First-principles data

When β-Fe2O3 is calculated with HSE06, the largest sphere-integrated Fe moment magnitude is 4.02 Bohr magnetons. Measurements on it find an ordered moment of 4.02 μB (for Fe, 10 K, neutron powder diffraction).
We ran HSE06 on NaU(SO4)2·H2O [P3221] and found that its largest sphere-integrated U moment magnitude is 2.59 Bohr magnetons.
We ran HSE06 on RbNiI3 [P6_3/mmc, No. 194] and found that its largest sphere-integrated Ni moment magnitude is 1.55 Bohr magnetons.
We ran HSE06 on C10H10Br6CuN2 [P-1, No. 2] and found that its largest sphere-integrated Cu moment magnitude is 0.59 Bohr magnetons.
We ran HSE06 on Ag3MnF8 [R-3, No. 148] and found that its largest sphere-integrated Mn moment magnitude is 2.60 Bohr magnetons, its largest sphere-integrated Ag moment magnitude is 0.23 Bohr magnetons and its largest sphere-integrated F moment magnitude is 0.12 Bohr magnetons.
We ran HSE06 on K3Mn2Br2F5 [I4/mmm] and found that its largest sphere-integrated Mn moment magnitude is 4.20 Bohr magnetons.
When K6RhF12 [P-1, No. 2] is calculated with HSE06, the largest sphere-integrated Rh moment magnitude is 0.62 Bohr magnetons and the largest sphere-integrated F moment magnitude is 0.48 Bohr magnetons.
When NaMnBr3 [R-3, No. 148] is calculated with HSE06, the largest sphere-integrated Mn moment magnitude is 4.56 Bohr magnetons.
We ran HSE06 on MgGaVO4 [P4_1, No. 76] and found that its largest sphere-integrated V moment magnitude is 1.54 Bohr magnetons.
We ran HSE06 on SrRhPF [P4/nmm, No. 129] and found that its largest sphere-integrated Rh moment magnitude is 0.33 Bohr magnetons.
We ran HSE06 on BaCu8Mg2V6O26 [Pm, No. 6] and found that its largest sphere-integrated Cu moment magnitude is 0.75 Bohr magnetons and its largest sphere-integrated O moment magnitude is 0.17 Bohr magnetons.
When Sr10Cu5W2Mo3O30 [P-1, No. 2] is calculated with HSE06, the largest sphere-integrated Cu moment magnitude is 0.77 Bohr magnetons.